Calculated properties

beta-GaS [No. 194], temperature: 300 by Boltzmann equation in the hybrid HSE06+D3 → mean phonon thermal conductivity at room temperature from Boltzmann transport with the HSE06 hybrid functional 29.19 W/(m·K), HSE06 Boltzmann-transport lattice thermal conductivity κ_l along the poorest-conducting direction at room temperature 4.39 W/(m·K), max/min LTC anisotropy at room temperature (DFT-HSE06 + BTE) 9.48, phonon ⟨Γ/ω⟩ at room temperature (HSE06, BTE) 0.50 %, coherence fraction κ_C/κ_L at room temperature (HSE06, BTE) 0.00 %; vs expt.: thermal conductivity 10 W/(m K) (single crystal, in the basal plane, 295 K, steady-state heat flow)
paraguanajuatite (Bi₂Se₃), temperature: 300 by Boltzmann equation in the hybrid HSE06+D3 → mean phonon thermal conductivity at room temperature from Boltzmann transport with the HSE06 hybrid functional 2.47 W/(m·K), HSE06 Boltzmann-transport lattice thermal conductivity κ_l along the poorest-conducting direction at room temperature 1.34 W/(m·K), max/min LTC anisotropy at room temperature (DFT-HSE06 + BTE) 2.26, phonon ⟨Γ/ω⟩ at room temperature (HSE06, BTE) 2.80 %, coherence fraction κ_C/κ_L at room temperature (HSE06, BTE) 6.00 %; vs expt.: thermal conductivity 2.4 W/(m K) (tetradymite, 300 K)